LiPb (Pm-3m, Z = 1, diffraction) by measurement -> unit cell volume 43.69 Å³
MnS (Fm-3m, Z = 4) by measurement -> unit cell volume 142.2 Å³
HgO (Pnma, Z = 4) by measurement -> unit cell volume 128.5 Å³
LiF (rock-salt, Fm-3m, 8 atoms per cell) by measurement -> unit cell volume 65.45 Å³
Na2TePO11 (P63, Z = 2, diffraction) by measurement -> unit cell volume 456.1 Å³
BHO2 (Pnma, 48 atoms per cell, diffraction) by measurement -> unit cell volume 484.4 Å³
Ga3Pu5 (Si3W5 type, I4/mcm, Z = 4) by measurement -> unit cell volume 758.9 Å³
Rb (A2, Im-3m, 2 atoms per cell, 293 K) by measurement -> unit cell volume 185.5 Å³
Nd2CuO4 (T' (214-T'), I4/mmm, Z = 2, approximate, rounded value) by measurement -> unit cell volume 185.6 Å³
HoSbTe (tetragonal layered, square-net Sb, P4/nmm, Z = 2, single crystal, 273 K, single-crystal XRD) by measurement -> unit cell volume 163.6 Å³
LuH2ClO2 (Pnma, Z = 4, 140 K, diffraction) by measurement -> unit cell volume 273.6 Å³
SrCuO2 (P4/mmm, Z = 1) by measurement -> unit cell volume 52.97 Å³